When rhombohedral MgZnO2 (R-3m) is calculated with PBEsol, the heat of formation is -2.1 eV/atom.

We ran PBEsol on tetragonal TlYSe2 (I4/mcm) and found that its heat of formation is -1.1 eV/atom.

We ran r2SCAN on rhombohedral BaEuO2 (R-3m) and found that its heat of formation is -2.9 eV/atom.

In experiments on PtGa (P213), the formation enthalpy is -115 kJ/mol, or -0.594 eV per atom (by direct synthesis calorimetry). When orthorhombic PtGa (Pnma) is calculated with r2SCAN, the heat of formation is -0.7 eV/atom.